Calculated properties

| Formula | Space group | Case | Method | Remark | Result | measured |
|---|---|---|---|---|---|---|
| Mg<sub>2</sub>Cu | I4/mcm, tetragonal | - | r2SCAN | - | density 3.49 g cm⁻³; energy relative to competing phases 8 meV/atom; E<sub>coh</sub> per atom 2.53 eV atom⁻¹; density of states at the Fermi energy 0.33 per eV per atom | - |
| NiPtAl | I4mm | - | PET-OMat-S (machine-learned potential) | - | lowest Γ-point phonon frequency excluding acoustic modes (imaginary reported as negative) 126.1 1/cm | - |
| Zr<sub>4</sub>CN<sub>3</sub> | Pm-3m, cubic | - | PBEsol | - | formation enthalpy -1.74 eV atom⁻¹ | - |
| Ba2CaWO6 | C2/m | - | PBE | - | density 6.51 g cm⁻³; energy relative to competing phases -59 meV/atom; E<sub>coh</sub> per atom 6.09 eV atom⁻¹ | - |
| KNaAgBi | P2<sub>1</sub>/c, monoclinic | - | r2SCAN+rVV10 | - | formation enthalpy -0.30 eV atom⁻¹ | - |
| SbOCl | P2<sub>1</sub>/c, monoclinic | - | the Bethe-Salpeter equation (on r2SCAN's bands) | - | Bethe-Salpeter binding energy E<sub>b</sub> of the first singlet exciton 0.428 eV; splitting between the lowest singlet and the lowest bright exciton 0.000 meV; energy difference ΔE between the first non-dark singlet state and the lowest singlet state 0.000 meV; total oscillator strength of the first bright excitonic transition 3.60 per nm³; lowest bright exciton oscillator strength for optimally polarised light 10.8 per nm³ | - |
| TaW7 | Im-3m | - | MACE-MPA-0 (machine-learned potential) | without LO-TO splitting | top zone-centre optical mode 205 1/cm | - |
| Al<sub>3</sub>AsSb<sub>2</sub> | P3m1, trigonal | uniaxial [0001] strain of -3% | WC | - | effective mass of electrons 0.11 m_e | - |
| Tl<sub>4</sub>ZrS<sub>4</sub> | P-1, triclinic | - | HSE06 | - | theoretical smallest direct band-gap energy E<sub>g</sub>,dir 2.13 eV | - |
| NbCu | P6<sub>3</sub>/mmc, hexagonal | - | r2SCAN | - | unit-cell parameter a 4.009 angstrom; lattice parameter c 4.689 angstrom; density 7.960 g cm⁻³; average distance from each atom to its closest neighbor 2.470 angstrom | - |
| TiAl | P-3m1, trigonal | - | PW91 | - | V/N 16.9 Å³/atom | - |
| SrCa2F6 | Immm | - | r2SCAN+rVV10 | - | density 3.68 g cm⁻³; energy relative to competing phases 13 meV/atom; E<sub>coh</sub> per atom 5.56 eV atom⁻¹ | - |
| Nd3TlN | Pm-3m | - | PBE | - | V/N 25.6 Å³/atom | - |
| Nb<sub>3</sub>N<sub>4</sub> | P-6m2, hexagonal | - | LDA | - | V/N 10.2 Å³/atom | - |
| RbAuF<sub>4</sub> | I4/mcm, tetragonal | - | HSEsol | - | V/N 18.8 Å³/atom | volume = 18.86 Å³/atom (diffraction) |
| MoFeP | Pnma, orthorhombic | - | r2SCAN | - | density 8.48 g cm⁻³; E<sub>coh</sub> per atom 5.02 eV atom⁻¹; density of states at the Fermi energy 0.368 per eV per atom | - |
| CsTaTe3 | C2221 | - | r2SCAN+rVV10 | - | width of the spectral range with hyperbolic behavior 0.01 eV; C* (CIE L*C*h) 12; color coordinate L* 65; a* 0.00; b* 12; flat-surface absorptance averaged over the solar spectrum 66 % | - |
| AlBN<sub>2</sub> | R3m, rhombohedral | under biaxial strain of -1% in the (11-20) plane | PBEsol on HSE06 bands + SOC | - | orientation-averaged electron mobility at 300 K 261.6 cm²/(V s); electron mobility at 300 K averaged over directions in the strained plane 272.8 cm²/(V s); 300 K electron mobility, perpendicular to the plane of strain 239.2 cm²/(V s); orientation-averaged mobility of holes at 300 K 38.29 cm²/(V s); mean mobility of holes parallel to the strained plane at 300 K 40.21 cm²/(V s); μ<sub>h</sub> (300 K, perpendicular to the strained plane) 34.45 cm²/(V s) | - |
| Ta<sub>2</sub>Os<sub>4</sub>PtAu | I4/mmm, tetragonal | - | PBE | - | magnetic moment 0.00 Bohr magnetons per atom | - |
| Ag<sub>2</sub>Te<sub>3</sub> | C2, monoclinic | - | r2SCAN | - | electronic part of the relative permittivity at the r²SCAN level 19.48 | - |
| (100)-oriented SnSi<sub>2</sub>Ge<sub>3</sub> surface | I-4m2, tetragonal | 4.0 Å layer with hydrogen surface passivation | PBEsol | - | film thickness t between the outermost non-hydrogen atom centers 2.135 angstrom; shortest distance between non-H atoms 2.376 angstrom | - |
| Pt2B | P-3m1 | - | r2SCAN+rVV10 | - | formation enthalpy -0.17 eV atom⁻¹ | - |
| CsCl-type MgAu | - | uniaxial [001] strain of -1.6% | EAM (force field) | - | E<sub>strained</sub> − E<sub>unstrained</sub> -0.385 meV/atom; σ<sub>uniaxial</sub> (tensile > 0) 0.389 GPa | - |
| wurtzite CuCl | P6<sub>3</sub>mc, hexagonal | - | HSE06 | - | theoretical smallest direct gap 2.382 eV | CuCl (F-43m): band gap = 3.4 eV (direct) |
| LiSrAs | Pnma | - | r2SCAN+rVV10 | - | static dielectric constant ε<sub>0</sub> 17.0 | - |
| KYMgTe<sub>3</sub> | Cmcm, orthorhombic | - | r2SCAN | - | V/N 35.0 Å³/atom | - |
| Ba<sub>2</sub>Zn<sub>2</sub>GaGe | P-6m2, hexagonal | - | r2SCAN | - | largest site-resolved magnetic moment 0.06 μ_B; magnetisation μ<sub>0M</sub> 0.02 T; magnitude of the spin polarization at the Fermi level 30 %; E(lowest non-FM order) − E(FM) 16 meV per magnetic atom | - |
| Ra<sub>2</sub>PdTeO<sub>6</sub> | Fm-3m, cubic | - | r2SCAN | - | formation enthalpy -1.83 eV atom⁻¹ | - |
| CuIr | P4/mmm, tetragonal | - | vdW-DF-cx | - | lowest Γ-point phonon frequency excluding acoustic modes (imaginary reported as negative) 164.8 1/cm | - |
| BiPSeS<sub>3</sub> | P-1, triclinic | - | r2SCAN+D4 | - | density 4.44 g cm⁻³; energy relative to competing phases 8 meV/atom | - |
| La<sub>2</sub>Ni<sub>2</sub>In | Cmmm, orthorhombic | - | r2SCAN | - | magnetic moment 0.00 Bohr magnetons per atom | - |
| HfNiSi | F-43m, cubic | at 8 GPa | PBEsol | - | lowest Γ-point phonon frequency excluding acoustic modes (imaginary reported as negative) 263.3 1/cm; lattice thermal conductivity (κ<sub>xx</sub> + κ<sub>yy</sub> + κ<sub>zz</sub>)/3 at 300 K 43.10 W/(m·K); average lattice thermal conductivity of the isotopically pure crystal at 300 K 43.88 W/(m·K) | - |